## Pb(OH)₂ (space group No. 43)
GGA-PBE results
E_form: -1.02 eV/atom
observed: Pb(OH)2 (orthorhombic): formation enthalpy = -514.6 kJ/mol (298 K)

## K₄Sb₂Br₃Cl₉ (space group No. 2)
HSEsol results
E_form: -1.36 eV/atom

## Al4CO4 (space group Cmc21)
GGA-PBE results
E_form: -2.26 eV/atom
observed: formation enthalpy = -2303 kJ/mol (powder, 298.15 K, vapour pressure measurements)

## NaNiSn (space group No. 62)
r2SCAN meta-GGA results
E_form: -0.13 eV/atom

## K4CaSb2 (space group P-4m2)
GGA-PBE results
E_form: -0.41 eV/atom

## Zr₃Ti₂Si₃B (space group No. 193)
r2SCAN meta-GGA results
E_form: -0.87 eV/atom

## SrPdO3 (space group Pnma)
r2SCAN meta-GGA results
E_form: -1.58 eV/atom

## ordered Sc₀.₅Al₀.₅N (space group No. 156)
RPBE results
E_form: -1.26 eV/atom

## Zr₂Be₃Si (space group No. 191)
r2SCAN meta-GGA results
E_form: -0.51 eV/atom

## Hf₅CrTe₂ (space group No. 140)
r2SCAN+rVV10 results
E_form: -0.37 eV/atom

## MgZrCu₂ (space group No. 225)
GGA-PBE results
E_form: -0.19 eV/atom

## B20 PtGa
r2SCAN meta-GGA results
remark: doubtful: it includes the strain energy of another functional's geometry
E_form: -0.68 eV/atom
observed: formation enthalpy = -115 kJ/mol (by direct synthesis calorimetry)